compound & symmetry & case & theory & Sommerfeld coefficient [mJ/(mol K²)] & lab value \\
\hline
paramontroseite VO$_{2}$ & - & - & PBEsol+DMFT & 27.309 & - \\
intermetallic TiPd & P4/mmm & - & PBEsol+DMFT & 7.474 & - \\
hafnium titanium vanadium selenide HfTiVSe$_{6}$ & P3m1 & - & PBEsol+DMFT & 28.044 & - \\
molybdenum phosphide MoP & Pnma & - & PBEsol+DMFT & 2.858 & MoP (P-6m2): Sommerfeld coefficient 2.38 mJ/(mol K²) (from the heat capacity, on a single crystal) \\
tungsten molybdenum carbide W$_{2}$MoC$_{3}$ & Cm & - & PBEsol+DMFT & 2.520 & - \\
chromium tantalum carbide CrTaC$_{2}$ & P4/mmm & (110) surface plane, 6.5 Å film & PBEsol+DMFT & 18.812 & - \\
CoPt2Cu & P4/mmm & - & PBEsol+DMFT & 44.44 & - \\
orthorhombic VCaO$_{3}$ & - & - & PBEsol+DMFT & 8.950 & Sommerfeld coefficient 9.25 mJ/(mol K²) (below 20 K, by heat-pulse calorimetry, on a polycrystal) \\
intermetallic TiHfZr$_{2}$ & P4/mmm & on the lattice of ScHfZr2 & PBEsol+DMFT & 17.308 & - \\
HfMoS3Te & P3m1 & - & PBEsol+DMFT & 6.780 & - \\
antiperovskite ZnNi$_{3}$C & - & - & PBEsol+DMFT & 12.160 & - \\
intermetallic Ru$_{2}$IrCo$_{3}$Ni$_{2}$ & Pmmm & -0.75% biaxial strain in the (001) plane & PBEsol+DMFT & 80.64 & - \\